{"compound": "monoclinic Zn2HgCdTe4", "space_group": "#8", "system": "+2% uniaxial deformation along [100], cell otherwise fixed", "method": "Stillinger-Weber (force field)", "remark": "without LO-TO splitting", "highest optical phonon frequency at Γ [cm-1]": 262}
{"compound": "Ag2ZnGa2S5", "space_group": "Cm", "method": "PET-MAD-S 1.6 (machine-learned potential)", "remark": "without LO-TO splitting", "highest optical phonon frequency at Γ [cm-1]": 374}
{"compound": "trigonal Mg5CaAs4", "space_group": "#164", "method": "r²SCAN", "remark": "without LO-TO splitting", "highest optical phonon frequency at Γ [cm-1]": 289}
{"compound": "monoclinic PtAgO2", "space_group": "#10", "method": "r²SCAN", "remark": "without LO-TO splitting", "highest optical phonon frequency at Γ [cm-1]": 643}
{"compound": "GaSnF5", "space_group": "Immm", "method": "r²SCAN", "remark": "has imaginary modes; without LO-TO splitting", "highest optical phonon frequency at Γ [cm-1]": 548}
{"compound": "fluorite-type BaF2", "method": "LAK", "remark": "without LO-TO splitting", "highest optical phonon frequency at Γ [cm-1]": 250, "experimental value": "highest zone-centre phonon 240.9 cm⁻¹ (fluorite, single crystal, 300 K, Raman spectroscopy)"}
{"compound": "α-PbO2-type MnF2", "method": "r2SCAN+U", "remark": "without LO-TO splitting", "highest optical phonon frequency at Γ [cm-1]": 473, "experimental value": "MnF2 (rutile, antiferromagnetic, P42/mnm): highest zone-centre phonon 480.5 cm⁻¹ (5 K, Raman scattering)"}
{"compound": "trigonal In2Au2MgNa", "space_group": "#164", "method": "PET-MAD-S 1.6 (machine-learned potential)", "remark": "without LO-TO splitting", "highest optical phonon frequency at Γ [cm-1]": 227}